r2SCAN meta-GGA run on AlScCO (P6₃mc, No. 186), at 300 kelvin finished: phononic part of the thermal conductivity for heat flow along the crystallographic a axis = 28 W/m·K, b-axis lattice thermal conductivity = 28 W/m·K, c-axis lattice thermal conductivity = 24 W/m·K
r2SCAN meta-GGA run on ThSiO4 (I41/amd), at 300 K finished: lattice contribution to the thermal conductivity = 15 W/m·K, monoisotopic lattice thermal conductivity = 15 W/m·K, κ_lat (grain size 100 nm) = 8.2 W/m·K, thermal diffusivity due to phonons = 7.1 mm²/s, constant-volume heat capacity = 2.16 MJ/(m³ K), heat-capacity-weighted anharmonic linewidth-to-frequency ratio in percent = 0.93
r²SCAN+rVV10 run on InAgSiSe₄ (I4̄, No. 82), at 600 kelvin finished: lattice contribution to the thermal conductivity = 0.70 W/m·K, monoisotopic lattice thermal conductivity = 0.70 W/m·K, κ_lat (grain size 100 nm) = 0.56 W/m·K, thermal diffusivity due to phonons = 0.46 mm²/s, constant-volume heat capacity = 1.51 MJ/(m³ K), heat-capacity-weighted anharmonic linewidth-to-frequency ratio in percent = 6.5
r2SCAN meta-GGA run on GaNaRb₂F₆ (Fm3̄m, No. 225), at 300 kelvin finished: lattice contribution to the thermal conductivity = 2.6 W/m·K, monoisotopic lattice thermal conductivity = 2.6 W/m·K, κ_lat (grain size 100 nm) = 2.0 W/m·K, thermal diffusivity due to phonons = 1.0 mm²/s, constant-volume heat capacity = 2.49 MJ/(m³ K), heat-capacity-weighted anharmonic linewidth-to-frequency ratio in percent = 4.8
r2SCAN meta-GGA run on NiTiGe half-Heusler, at 300 kelvin finished: lattice contribution to the thermal conductivity = 26 W/m·K, monoisotopic lattice thermal conductivity = 30 W/m·K, κ_lat (grain size 100 nm) = 15 W/m·K, thermal diffusivity due to phonons = 10 mm²/s, constant-volume heat capacity = 2.53 MJ/(m³ K), heat-capacity-weighted anharmonic linewidth-to-frequency ratio in percent = 0.31
r²SCAN+U run on SrNi2(PO4)2 (P-1), at 600 K finished: lattice contribution to the thermal conductivity = 1.4 W/m·K, monoisotopic lattice thermal conductivity = 1.4 W/m·K, κ_lat (grain size 100 nm) = 1.3 W/m·K, thermal diffusivity due to phonons = 0.46 mm²/s, constant-volume heat capacity = 3.15 MJ/(m³ K), heat-capacity-weighted anharmonic linewidth-to-frequency ratio in percent = 6.4
r²SCAN+rVV10 run on Zr₃CrS₈ (R3̄m, No. 166), at 300 kelvin (remark: metallic, and in good metals electrons carry most of the heat; the lattice part leaves out scattering by electrons, so may be too high) finished: phononic part of the thermal conductivity for heat flow along the crystallographic a axis = 6.5 W/m·K, b-axis lattice thermal conductivity = 6.5 W/m·K, c-axis lattice thermal conductivity = 2.3 W/m·K
r2SCAN meta-GGA run on Ba2CaCu2HgO6 (P4/mmm), at 300 K finished: lattice contribution to the thermal conductivity = 3.4 W/m·K, monoisotopic lattice thermal conductivity = 3.4 W/m·K, κ_lat (grain size 100 nm) = 2.6 W/m·K, thermal diffusivity due to phonons = 1.5 mm²/s, constant-volume heat capacity = 2.23 MJ/(m³ K), heat-capacity-weighted anharmonic linewidth-to-frequency ratio in percent = 3.5
r²SCAN+rVV10 run on CsSm2CuSe4 (Cmcm), at 300 K finished: phononic part of the thermal conductivity for heat flow along the crystallographic a axis = 3.0 W/m·K, b-axis lattice thermal conductivity = 1.6 W/m·K, c-axis lattice thermal conductivity = 1.7 W/m·K
r2SCAN meta-GGA run on RhYCa₃O₆ (R3̄c, No. 167), at 600 kelvin finished: lattice contribution to the thermal conductivity = 2.1 W/m·K, monoisotopic lattice thermal conductivity = 2.1 W/m·K, κ_lat (grain size 100 nm) = 1.9 W/m·K, thermal diffusivity due to phonons = 0.67 mm²/s, constant-volume heat capacity = 3.09 MJ/(m³ K), heat-capacity-weighted anharmonic linewidth-to-frequency ratio in percent = 6.4
r2SCAN meta-GGA run on Cr₄AlNiS₈ (F4̄3m, No. 216), at 600 kelvin finished: lattice contribution to the thermal conductivity = 6.2 W/m·K, monoisotopic lattice thermal conductivity = 6.3 W/m·K, κ_lat (grain size 100 nm) = 3.9 W/m·K, thermal diffusivity due to phonons = 2.7 mm²/s, constant-volume heat capacity = 2.31 MJ/(m³ K), heat-capacity-weighted anharmonic linewidth-to-frequency ratio in percent = 1.5
r2SCAN meta-GGA run on AgBaB₉O₁₅ (R3c, No. 161), at 300 kelvin finished: phononic part of the thermal conductivity for heat flow along the crystallographic a axis = 1.0 W/m·K, b-axis lattice thermal conductivity = 1.0 W/m·K
r2SCAN meta-GGA run on MgZrO₃ (magnesium zirconate) (R3̄, No. 148), at 300 kelvin finished: phononic part of the thermal conductivity for heat flow along the crystallographic a axis = 8.7 W/m·K, b-axis lattice thermal conductivity = 8.7 W/m·K, c-axis lattice thermal conductivity = 8.9 W/m·K
r2SCAN meta-GGA run on Rh₅Ti₃ (Pbam, No. 55), at 300 kelvin (remark: metallic, and in good metals electrons carry most of the heat; the lattice part leaves out scattering by electrons, so may be too high) finished: phononic part of the thermal conductivity for heat flow along the crystallographic a axis = 5.3 W/m·K, b-axis lattice thermal conductivity = 3.6 W/m·K, c-axis lattice thermal conductivity = 4.1 W/m·K
r²SCAN+rVV10 run on B₂S₂O₉ (C2, No. 5), at 300 kelvin finished: lattice contribution to the thermal conductivity = 12 W/m·K, monoisotopic lattice thermal conductivity = 12 W/m·K, κ_lat (grain size 100 nm) = 9.1 W/m·K, thermal diffusivity due to phonons = 5.7 mm²/s, constant-volume heat capacity = 2.12 MJ/(m³ K), heat-capacity-weighted anharmonic linewidth-to-frequency ratio in percent = 0.87
r2SCAN meta-GGA run on AgBO2 (I-42d), at 300 K finished: phononic part of the thermal conductivity for heat flow along the crystallographic a axis = 8.4 W/m·K, b-axis lattice thermal conductivity = 8.4 W/m·K, c-axis lattice thermal conductivity = 7.9 W/m·K
r2SCAN meta-GGA run on Ru2ZrGe (Fm-3m), at 600 K finished: lattice contribution to the thermal conductivity = 9.0 W/m·K, monoisotopic lattice thermal conductivity = 9.8 W/m·K, κ_lat (grain size 100 nm) = 7.4 W/m·K, thermal diffusivity due to phonons = 3.3 mm²/s, constant-volume heat capacity = 2.68 MJ/(m³ K), heat-capacity-weighted anharmonic linewidth-to-frequency ratio in percent = 0.88
r2SCAN meta-GGA run on TaLiTeO₆ (R3, No. 146), at 600 kelvin finished: phononic part of the thermal conductivity for heat flow along the crystallographic a axis = 5.6 W/m·K, b-axis lattice thermal conductivity = 5.6 W/m·K, c-axis lattice thermal conductivity = 7.8 W/m·K
r2SCAN meta-GGA run on LaOS (Cmce, No. 64), at 600 kelvin finished: lattice contribution to the thermal conductivity = 2.9 W/m·K, monoisotopic lattice thermal conductivity = 2.9 W/m·K, κ_lat (grain size 100 nm) = 2.3 W/m·K, thermal diffusivity due to phonons = 1.4 mm²/s, constant-volume heat capacity = 2.05 MJ/(m³ K), heat-capacity-weighted anharmonic linewidth-to-frequency ratio in percent = 4.8
r2SCAN meta-GGA run on Li₄GeO₄ (lithium orthogermanate) (Cmcm, No. 63), at 300 kelvin finished: phononic part of the thermal conductivity for heat flow along the crystallographic a axis = 9.9 W/m·K, b-axis lattice thermal conductivity = 8.9 W/m·K, c-axis lattice thermal conductivity = 12 W/m·K
r2SCAN meta-GGA run on Nd3MnGaS7 (P63), at 300 K finished: phononic part of the thermal conductivity for heat flow along the crystallographic a axis = 1.5 W/m·K, b-axis lattice thermal conductivity = 1.5 W/m·K, c-axis lattice thermal conductivity = 2.5 W/m·K
r²SCAN+rVV10 run on InSe (indium monoselenide) (C2/m, No. 12), at 300 kelvin finished: phononic part of the thermal conductivity for heat flow along the crystallographic a axis = 4.7 W/m·K, b-axis lattice thermal conductivity = 4.9 W/m·K, c-axis lattice thermal conductivity = 2.1 W/m·K [expt.: InSe (R3m): thermal conductivity = 8.5 W/(m K) (in the basal plane, 295 K, beam-offset time-domain thermoreflectance); InSe (γ, R3m): thermal conductivity = 0.76 W/(m K) (along c)]
r2SCAN meta-GGA run on Ru₂MgSr₆O₁₂ (C2/m, No. 12), at 300 kelvin finished: lattice contribution to the thermal conductivity = 3.4 W/m·K, monoisotopic lattice thermal conductivity = 3.4 W/m·K, κ_lat (grain size 100 nm) = 2.5 W/m·K, thermal diffusivity due to phonons = 1.4 mm²/s, constant-volume heat capacity = 2.46 MJ/(m³ K), heat-capacity-weighted anharmonic linewidth-to-frequency ratio in percent = 3.0
r²SCAN+rVV10 run on Cu2GaAlTe4 (I-42m), at 300 K finished: lattice contribution to the thermal conductivity = 13 W/m·K, monoisotopic lattice thermal conductivity = 13 W/m·K, κ_lat (grain size 100 nm) = 5.2 W/m·K, thermal diffusivity due to phonons = 8.6 mm²/s, constant-volume heat capacity = 1.46 MJ/(m³ K), heat-capacity-weighted anharmonic linewidth-to-frequency ratio in percent = 0.98